| Formula | Space group | System | Functional | Remark | Result | observed |
|---|---|---|---|---|---|---|
| a-La0.6Mg0.4O1.3 gate dielectric on GaN | - | - | r2SCAN with hybrid band edges | a learned potential made the glass | valence band lineup (GaN measured from La0.6Mg0.4O1.3) 0.643 eV | - |
| tetragonal Sn3PdBa | I4mm | - | r²SCAN | - | density of states at the Fermi level 0.35 per eV per atom | - |
| hexagonal YbRbCl3 | P6_3/mmc | - | r2SCAN+rVV10 shifted to the HSE06 gap | - | theoretical absorption edge offset above Eg 0.02 eV; direct absorption edge (α = 10 μm⁻¹) 3.03 eV; direct-transition absorption coefficient α(589 nm) 0.00 per μm; ideal solar conversion efficiency of a 0.5 micron thick PV cell without phonon-assisted absorption 10.1 % | - |
| NaAcS2 | I41/amd | - | r2SCAN+rVV10 | - | cv at 298 K 0.302 J g⁻¹ K⁻¹ | - |
| Immm Sr2PdO3(001) on P4mm PbTiO3(210) | - | - | r2SCAN+rVV10 | - | minimum interfacial distance 1.92 Å; interface dipole (ID) -1.88 eV | - |
| Hf4NbC5 | I4/m | (100) surface, 10.8 Å film | PET-OMat-S (machine-learned potential) | - | E_surf 2.3 J/m² | - |
| triclinic C24H24Cl6Sb | P-1 | - | r2SCAN+rVV10 | - | visible light transmittance of a 10 nm film 91 %; hyperbolic window width 0.52 eV; mean ε2 over 800–2500 nm (interband only, no Drude term) 0.02 | - |
| monoclinic ordered Ge0.4375Si0.5625 | Pm | P-on-Ge substitution, site 1b at 0.38 0.5 1.0, in the growth that favours it most | r2SCAN with HSE06 band edges | further charges may be stable | ΔHf (EF = E_VBM + Eg/2) 0.52 eV | - |
| monoclinic Be2Li2RbF7 | P2_1/c | - | r²SCAN | - | bandgap pressure coefficient αP 159 meV/GPa; theoretical change in band gap per unit volumetric strain -4.55 eV; theoretical dE_g^dir/d ln V -5.27 eV; hydrostatic bulk modulus 28.6 GPa | - |
| CdCoF6 | R-3 | - | r2SCAN+U | - | theoretical band-gap energy 2.1 eV | - |
| orthorhombic Ga4Cu3Hf2 | Cmce | - | r²SCAN | - | 5d orbital population per Hf atom (occupied states) 3.2; centroid of the occupied Hf 5d PDOS (EF = 0) -2.24 eV; 3d orbital population per Cu atom (occupied states) 9.7; centroid of the occupied Cu 3d PDOS (EF = 0) -3.70 eV; 4s orbital population per Ga atom (occupied states) 1.1; centroid of the occupied Ga 4s PDOS (EF = 0) -7.03 eV | - |
| orthorhombic Ti2EuCaN4 | Pmm2 | - | r²SCAN | - | formation enthalpy -1.6 eV/atom | - |
| MgZnV4O10 | Amm2 | - | r2SCAN+U | - | Weiss temperature θW 14 K | - |
| rhombohedral ZnFr4AsP | R3m | - | SCAN | doubtful: it includes the strain energy of another functional's geometry | excess enthalpy over a mechanical mixture of R-3m Fr4ZnP2 and R-3m Fr4ZnAs2 0.656 meV/atom | - |
| schafarzikite-type ZnSb2O4 | - | Te-on-Sb substitution, in the growth that favours it most | r2SCAN with HSE06 band edges | further charges may be stable | formation energy in the +1 charge state with the Fermi level at the valence band maximum -0.70 eV; formation energy in the 0 charge state with the Fermi level at the valence band maximum 2.01 eV; formation energy in the -1 charge state with the Fermi level at the valence band maximum 4.73 eV; formation energy in the -2 charge state with the Fermi level at the valence band maximum 8.13 eV; formation energy in the -3 charge state with the Fermi level at the valence band maximum 10.87 eV | - |
| tetragonal Ni5Co | P4/mmm | - | GGA-PBEsol | - | lowest q = 0 optical phonon frequency ν_opt (minus sign if imaginary) 115.8 cm⁻¹ | - |
| Mn5(PO4)2(P2O7)2 | P21/c | - | HSE | - | theoretical band-gap energy 0.0 eV | - |
| tetragonal Sn3AuBa | I4mm | - | HSE | - | lowest q = 0 optical phonon frequency ν_opt (minus sign if imaginary) 50.65 cm⁻¹ | - |
| monoclinic MoSSe | Cm | +0.75% biaxial strain in the (100) plane | GFN1-xTB (tight binding) | doubtful: it relaxed to a cell whose proportions differ from the given one's by over 8% | lowest q = 0 optical phonon frequency ν_opt (minus sign if imaginary) 93.20 cm⁻¹ | - |
| C10H22 | P-1 | at 2 GPa | rVV10 | - | V/N 6 Å³/atom | C10H22 (P-1) at ambient pressure: volume = 7.93 Å³/atom (150 K, diffraction) |
| MgPd2Te | P4/mmm | - | r²SCAN | - | average Bader volume per Mg atom 5.8 Å3; average Bader volume per Pd atom 20.3 Å3; average Bader volume per Te atom 24.1 Å3 | - |
| a-(SnO2)0.615(Ga2O3)0.183(WO3)0.201 | - | - | r2SCAN+rVV10 | a learned potential made the glass | Born effective charge averaged over Ga atoms 3.17 e; Born effective charge averaged over O atoms -2.05 e; Born effective charge averaged over Sn atoms 4.25 e; Born effective charge averaged over W atoms 5.63 e | - |
| tetragonal In2AuBaSi | I4mm | - | r²SCAN | - | nearest-neighbour bond length d(Au–Si) 2.46 Å; nearest-neighbour bond length d(Au–In) 2.84 Å; nearest-neighbour bond length d(Ba–Si) 3.50 Å | - |
| orthorhombic Ag2CaGeSe4 | I222 | - | r2SCAN+rVV10 | has imaginary modes; may be too low, without LO-TO splitting | highest phonon frequency ω_max 291 cm⁻¹ | - |
| monoclinic Zn(H2PO4)2·2H2O | P2_1/c | - | r2SCAN+rVV10 | - | average on-site harmonic force constant for zinc 135 N/m; average on-site harmonic force constant for hydrogen 224 N/m; average on-site harmonic force constant for phosphorus 1053 N/m; average on-site harmonic force constant for oxygen 441 N/m | - |
| trigonal SnFeSbO6 | P-31c | - | HSE | - | theoretical band-gap energy 3.5 eV | - |
| monoclinic VO2 | C2/c | - | r2SCAN+U shifted to the HSE06 gap | - | n (E ∥ c, λ = 589 nm) 2.55; refractive index for 589 nm light polarised parallel to the b-axis 2.61; n(589 nm) for E ⊥ bc 2.75 | VO2 (P21/c): refractive index = 2.76 (at 3400 nm), refractive index = 2.51 (at 630 nm) |
| cubic YPd3 (100)/cubic Au (100) stack, coincidence cell 2 | - | - | r2SCAN+rVV10 | - | ideal work of separation (W_sep) 3.50 J/m²; minimum interfacial distance 2.92 Å; CPD -1.58 eV | - |
| monoclinic SnZn2HgK2Te6 (001) surface | C2/c | - | r2SCAN+rVV10 | - | valence band maximum below the vacuum level 4.8 eV | - |
| monoclinic TmPm2K3Te6 | C2/m | - | r2SCAN+rVV10 shifted to the HSE06 gap | - | index of refraction at 589 nm for light polarized perpendicular to the ab-plane 2.59; refractive index for 589 nm light polarised parallel to the b-axis 2.93; refractive index for 589 nm light polarised parallel to the a-axis 2.93 | - |
| trigonal ordered TiMoS2.5Te1.5 | P3m1 | +1.5% uniaxial strain along [1-100] | rVV10 | - | lowest q = 0 optical phonon frequency ν_opt (minus sign if imaginary) 13.51 cm⁻¹ | - |
| orthorhombic Zr2MgO5 | Cmcm | - | Boltzmann equation in r2SCAN | - | Wigner coherence term as a fraction of the total lattice thermal conductivity at 300 K (r2SCAN, Boltzmann transport) 4.75 %; highest-to-lowest directional ratio of lattice thermal conductivity κl at 300 K obtained by solving the BTE with r2SCAN force constants 1.26; lowest directional κL at 300 K (r2SCAN, phonon BTE) 8.14 W m⁻¹ K⁻¹; ⟨Γ/ω⟩ (phonon BTE, r2SCAN, 300 K) 2.59 %; direction-averaged lattice contribution to the thermal conductivity at 300 K from Boltzmann transport theory at the r2SCAN level 9.47 W m⁻¹ K⁻¹; isotropically averaged lattice contribution to the thermal conductivity for a crystallite size of 20 nm at 300 K (DFT, r2SCAN) 3.25 W m⁻¹ K⁻¹ | - |